Computed values

crystal & space group & case & method & remark & calculated bandgap energy [eV] & experiment \\
\hline
Ti5CrRh4 & P4/mmm & - & DFT (r2SCAN) & - & 0.0 & - \\
IrIn$_{6}$ & #123 & under 4 GPa & HISS & - & 0.0 & - \\
Ca$_{5}$Si$_{7}$ & #189 & - & DFT (r2SCAN) & - & 0.0 & - \\
MoP & #187 & (11$\bar{2}$0) biaxial strain, ε = -1% & hybrid DFT (HSE06) & - & 0.0 & unstrained MoP (P-6m2): band gap = 0 eV (a metal, no gap) \\
TlBiMnCl$_{6}$ & #163 & - & hybrid DFT (HSE06) & - & 4.3 & - \\
Mo2Si3C5 & R3m & -0.5% uniaxial strain along [0001] & HISS & - & 0.0 & - \\
ScHfP$_{2}$ & #141 & - & hybrid DFT (HSE06) & - & 0.0 & - \\
Sc$_{2}$Si$_{4}$O$_{11}$ & #2 & - & rev-vdW-DF2 & - & 4.1 & - \\
Ba$_{3}$AlN$_{3}$ & #2 & - & hybrid DFT (HSE06) & - & 2.3 & - \\
B$_{2}$AsSb & #160 & at the lattice parameters of B$_{2}$PSb & evGW0@r2SCAN & - & 1.2 & - \\
C$_{18}$H$_{10}$Cl$_{2}$O$_{2}$S$_{2}$ & #2 & uniaxial [100] strain of +1.5%, laterally clamped & DD-PBE0 & - & 3.0 & unstrained C18H10Cl2O2S2 (P-1): optical gap = 2.08 eV (295 K, optical spectroscopy) \\
AlSe & R3m & - & mBEEF & - & 1.7 & - \\
layered hexagonal ScN & - & - & DFT (r2SCAN) & - & 0.8 & ScN (Fm-3m): band gap = 0.9 eV \\
Si2C3 & Cm & - & hybrid DFT (HSE06) & - & 1.6 & - \\
NaLaBr$_{4}$ & #13 & - & hybrid DFT (HSE06) & - & 5.0 & - \\
In$_{3}$Ga$_{4}$Sn$_{2}$ & #2 & - & DFT (r2SCAN) & - & 0.0 & - \\
ThNiSi & #194 & - & DFT (r2SCAN) & - & 0.0 & - \\
InAlSb2 & P3m1 & - & HSE12s & - & 1.1 & - \\
CsInSiO$_{4}$ & #44 & - & hybrid DFT (HSE06) & - & 4.5 & - \\
CdHg3STe3 & Amm2 & +1.6% biaxial strain in the (001) plane & PBEsol+D3(BJ) & doubtful: so small a gap may close between the k-points & 0.0 & - \\
BaPdCdGa & #160 & under uniaxial strain of +1% in the [0001] direction & optB86b-vdW & - & 0.0 & - \\
Fr2NaCu2Cl6 & C2/m & - & hybrid DFT (HSE06) & - & 0.1 & - \\
Mn2Si & I4/mmm & - & DFT (r2SCAN) & - & 0.0 & - \\
Ca2PbO4 & Pbam & - & DFT (r2SCAN) & - & 2.0 & optical gap = 2.94 eV (from a Tauc plot, at an unstated temperature, by diffuse reflectance, on a powder) \\